First-principles data

ZnAgLaF6 in P4_2nm was studied in r2SCAN, where its electron density of states mass equals 0.58 m_e, its effective density of conduction states at 300 K equals 1.1e+19 per cm³, its distance to the next conduction band equals 1.12 eV, its hole mass equals 5.7 m_e, its hole density of states mass equals 23 m_e and its effective density of valence states at 300 K equals 2.8e+21 per cm³. CuAuS in Cmcm (at 300 K) was studied in r2SCAN, where its median speed (heat carriers along the worst direction) equals 1.0 km/s and its median lifetime (heat carriers along the worst direction) equals 19 ps. Within r2SCAN, YZr2Co3 in P4/mmm (remark: metallic, and in good metals electrons carry most of the heat) is found to have a bulk over shear modulus of 1.75, a longitudinal sound speed of 5.32 km/s, a transverse sound speed of 3.03 km/s, a mean sound speed of 3.37 km/s, a Debye temperature of 387 K and a minimum lattice thermal conductivity of 0.94 W/(m K). Within r2SCAN, SnIn6Ag2 in C2/m is found to have a nearest neighbours (Ag–In) of 2.83 Å and a nearest neighbours (In–Sn) of 3.04 Å. Within r2SCAN, Sr2SeO4F2 in C2/c (temp. 300 K) is found to have a lattice thermal conductivity (a) of 1.9 W/(m K), a lattice thermal conductivity (b) of 2.0 W/(m K) and a lattice thermal conductivity (c) of 2.3 W/(m K). RaBOF3 in P21/c was studied in r2SCAN, where its energy above hull equals 0.0 meV/atom, its cohesive energy equals 5.71 eV/atom, its density equals 6.22 g/cm³ and its formation energy with spin-orbit coupling equals -3.521 eV/atom. ZnSbF5 in C2/c was studied in r2SCAN, where its energy above hull equals 64 meV/atom, its cohesive energy equals 3.67 eV/atom, its density equals 4.58 g/cm³ and its formation energy with spin-orbit coupling equals -2.457 eV/atom. CsCuTeS7 in P21 was studied in r²SCAN+rVV10, where its share of the positive part of the expansion at 300 K that modes with a negative Grüneisen parameter cancel, by r2SCAN equals 1 %. Within r2SCAN, YbSb2S4 in Pnma is found to have a volume of 24.2 Å³ per atom. Within r2SCAN, RbLaNb2O7 in Imma (remark: has imaginary modes) is found to have a most imaginary phonon frequency of -74 cm-1 and a highest phonon frequency of 940 cm-1. Na2PbHgCl6 in R3 (+1.5% uniaxial strain along [1-100]) was studied in HSEsol+SOC, where its calculated smallest direct gap equals 3.538 eV. Within r2SCAN, Ga2CuGeO6 in P1 is found to have an elastic constant (C45) of -4.5 GPa, an elastic constant (C46) of 0.8 GPa and an elastic constant (C56) of -11.9 GPa. PdCaSrBa2 in P4/mmm was studied in r2SCAN, where its absorption of a small sphere in water (400 to 700 nm) equals 43 μm²/μm³ and its absorption of a small sphere in water (700 to 1350 nm) equals 8.6 μm²/μm³. Within HSE06, CdFe3C4O12 in P1 is found to have a calculated band gap of 3.26 eV. Within PBEsol, Fe5Pt in Cmmm is found to have a resistivity at 300 K of 4.0 μΩ cm. TiEuSiO5 in C2/c was studied in r2SCAN, where its energy above hull equals 0.0 meV/atom, its cohesive energy equals 6.53 eV/atom and its density equals 5.31 g/cm³. MgCd(NO2)4·2H2O in C2/c was studied in r2SCAN, where its electrons per atom (filled shells, Cd 4d) equals 10, its band centre from the valence band top (filled shells, Cd 4d) equals -6.58 eV, its electrons per atom (filled shells, N 2p) equals 2.5, its band centre from the valence band top (filled shells, N 2p) equals -5.76 eV, its electrons per atom (filled shells, H 1s) equals 0.4 and its band centre from the valence band top (filled shells, H 1s) equals -7.46 eV. La2SH4 in R-3m was studied in PBEsol, where its formation energy equals -1.09 eV per atom. A film with its surfaces parallel to the (010) planes of W4B3 (thickness ~8 Å, Cr replacing the outermost W atoms) was studied in r2SCAN, where its net magnetic moment equals 0.67 μB per atom. Na6In2As3P in Cm was studied in PBEsol, where its lowest optical phonon at the zone centre (negative if imaginary) equals 12.28 cm⁻¹. Within r2SCAN, Sn2Pd7Y in I4/mmm is found to have an interband ε2 (0.5 eV) of 46, an interband ε2 (0.75 eV) of 33, an interband ε2 (1 eV) of 20, an interband ε2 (1.25 eV) of 18, an interband ε2 (1.5 eV) of 19 and an interband ε2 (2 eV) of 26. MnMg4Te4Se(210) surface in I-4 (Mg termination above Mg2MnTe4Se, from the bulk band edges) was studied in HSE06, where its surface electron affinity equals 3.10 eV. Within r²SCAN+SOC, AlScF6 in Fm-3m is found to have a valence split off energy of 0.033 eV, a valence spin splitting of 0.00 meV, a valence spin splitting coefficient α of 0.00 eV Å, a conduction split off energy of 0.024 eV and a conduction spin splitting of 0.00 meV. Zn2YLaGe2 in P6_3/mmc was studied in r2SCAN, where its permittivity at 633 nm (ε1) equals 3.1 and its permittivity at 633 nm (ε2) equals 25. Ga6CuIr5 in P2/m was studied in r2SCAN, where its reflectance (450 nm) equals 46 %, its reflectance (550 nm) equals 51 %, its reflectance (633 nm) equals 55 % and its reflectance (650 nm) equals 56 %. AlPrO3 in R-3c was studied in optB88-vdW, where its volume equals 10.9 Å³ per atom. Experimentally, AlPrO3 (R-3c) has a volume of 10.78 Å³/atom (diffraction). Tm2Co3Si in P63/mmc was studied in r2SCAN (remark: 4f moments left out), where its net magnetic moment equals 0.00 μB per atom. Within r2SCAN, the 193Ir Mössbauer parameters of Ir8YLa3 in R3m is found to have a mean isomer shift against Ir metal of 1.05 mm/s. C36 Zn2Hf was studied in r2SCAN, where its vibrational free energy (50 K) equals 26 meV/atom, its vibrational free energy (100 K) equals 21 meV/atom, its vibrational free energy (200 K) equals 0.0 meV/atom, its vibrational free energy (298 K) equals -33 meV/atom, its vibrational free energy (600 K) equals -177 meV/atom and its vibrational free energy (1000 K) equals -428 meV/atom. In2Sc4O9 in P-3c1 was studied in r2SCAN (remark: without LO-TO splitting), where its highest zone-center phonon frequency equals 676 cm⁻¹. CuNi3Ca2P4 in P-4m2 was studied in r2SCAN, where its mean Bader basin volume (Ca) equals 12.2 Å³, its mean Bader basin volume (Ni) equals 12.5 Å³, its mean Bader basin volume (Cu) equals 12.5 Å³ and its mean Bader basin volume (P) equals 18.0 Å³. Within r2SCAN, AlGa2Ag3Se6 in I-4 is found to have a mean linear thermal expansion (100 K) of 2.7 ppm/K, a mean linear thermal expansion (200 K) of 5.4 ppm/K, a mean linear thermal expansion (300 K) of 6.2 ppm/K, a mean linear thermal expansion (400 K) of 6.5 ppm/K, a mean linear thermal expansion (500 K) of 6.6 ppm/K and a mean linear thermal expansion (700 K) of 6.8 ppm/K.